formula	symmetry	system	method	remark	result	experimental value
RbIO4	I41/amd	-	DFT-r2SCAN	-	volumetric mass density 3.47 g/cm³; energy relative to the most stable decomposition products 137 meV per atom; cohesive energy 2.93 eV per atom	RbIO4 (tetragonal H0_4, I41/a): density = 3.918 g/cm³
Ag3TeI	R3	-	r²SCAN with spin-orbit coupling	-	r²SCAN band gap including spin–orbit coupling 1.02 eV	-
InScN2	P3m1	-	DFT (LDA)	-	calculated minimum direct band gap 1.597 eV	-
rhombohedral Gd4Ag15In5	R3m, #160	-	DFT-r2SCAN	-	volumetric mass density 9.52 g/cm³; energy relative to the most stable decomposition products 42 meV per atom; cohesive energy 3.18 eV per atom; density of states at the Fermi level 0.24 per eV per atom	-
Hf2Si	I4/mcm	-	PET-OMAD-S (machine-learned potential)	-	B_0 125 GPa	-
orthorhombic manganese(II) chloride (MnCl2)	Pnma, #62	-	r²SCAN+U+rVV10	-	maximal altermagnetic spin-splitting energy 0.07 eV; average altermagnetic (AM) splitting of opposite-spin bands 0.006 eV; E(lowest non-altermagnetic order) − E(lowest altermagnetic order) 2.2 meV per magnetic atom	-
triclinic ordered Hf2Ta0.5Nb1.5O9	P1, #1	without spin polarization	r²SCAN+rVV10	-	volume 10.2 A^3/atom	-
Pd3CuIn2	P-3m1	-	DFT-PBEsol	-	volume 15.7 A^3/atom	-
cubic diamond (carbon)	-	-	WC	-	calculated band gap 4.19 eV	band gap = 5.47 eV (diamond II)
tetragonal TiSn2O4	P4_2/mbc, #135	-	r²SCAN+rVV10	-	effective hole mass m_h* along the direction of largest mass 1.58 m_e; energy separation to the next band at the valence band maximum 0.28 eV; minimum CB to CB+1 separation ΔE_min around the CBM 0.03 eV; closest approach in energy of the top valence band to the next lower band around the VBM 0.00 eV; splitting between the spin-up and spin-down conduction band minima 0.00 eV; abs(E_v↑ − E_v↓) 0.00 eV	-
tetragonal MgBeCl4	P-42c, #112	-	time-dependent LDA	-	energy of the dominant peak in the electron energy-loss spectrum from time-dependent DFT 20.3 eV	-
FeSi-type ruthenium monosilicide	-	-	DFT-PBEsol	doubtful: the gap is so narrow that the bands may be inverted	directional harmonic mean hole mass ⟨1/m_h*⟩⁻¹ 1.210 m_e	-
GdAgCuI5	P21	-	DFT-r2SCAN	-	net spin moment 0.88 Bohr magnetons per atom	-
monoclinic U8C7As4	P2/m, #10	-	DFT-r2SCAN	-	volumetric mass density 11.08 g/cm³; energy relative to the most stable decomposition products 32 meV per atom; cohesive energy 6.34 eV per atom; density of states at the Fermi level 0.34 per eV per atom	-
tetragonal LaPtAl3	I4mm, #107	-	DFT-r2SCAN	-	shear modulus 49 GPa; Young's modulus E 126 GPa	-
orthorhombic LiLa2NTe2	Ibam, #72	-	DFT-PBE	-	volumetric mass density 5.14 g/cm³; energy relative to the most stable decomposition products 34 meV per atom; cohesive energy 4.82 eV per atom	-
orthorhombic phosphorus oxynitride (PON)	P2_12_12_1, #19	-	the Bethe-Salpeter equation (on r²SCAN's bands)	-	BSE binding energy of the lowest singlet exciton 0.971 eV; energy offset ΔE of the lowest optically bright exciton from the lowest singlet state 203 meV; total oscillator strength of the lowest bright exciton 3.97 per nm³; oscillator strength f of the lowest-energy bright exciton, maximized over light polarization 11.9 per nm³; singlet–triplet exchange splitting of the lowest exciton 84.2 meV	-
double perovskite Cs2AgAsCl6	Fm-3m	-	DFT-HSE06	-	volume 29.1 A^3/atom	-
RaNbO3	P63/mmc	-	DFT-r2SCAN	-	volumetric mass density 8.06 g/cm³; cohesive energy 6.26 eV per atom	-
Li2Ba2Ge3	Cmcm	(110) surface	DFT-PBE	-	E_surf 0.62 J m-2	-
tetragonal zinc metaarsenite (ZnAs2O4)	P4_2/mbc, #135	-	DFT-r2SCAN	-	volumetric mass density 4.64 g/cm³; energy relative to the most stable decomposition products 20 meV per atom; cohesive energy 4.04 eV per atom	ZnAs2O4 (leiteite, P21/c): density = 4.62 g/cm³ (single crystal)
rock-salt hafnium nitride	Fm-3m, #225	+1% isotropic strain within the (001) plane	DFT-PBEsol	-	volume 11.6 A^3/atom	unstrained HfN (Fm-3m): volume = 11.53 Å³/atom (diffraction)
ScYAl2N4	P4mm	-	DFT-PBE	doubtful	electron band mass 0.24 m_e	-
OsO2	C2/m	-	DFT-r2SCAN	-	volumetric mass density 11.68 g/cm³; cohesive energy 5.59 eV per atom; density of states at the Fermi level 0.292 per eV per atom	OsO2 (P42/mnm): cohesive energy = 5.47 eV per atom (heats of formation); OsO2 (tetragonal, P42/mnm): density = 11.4 g/cm³ (298 K)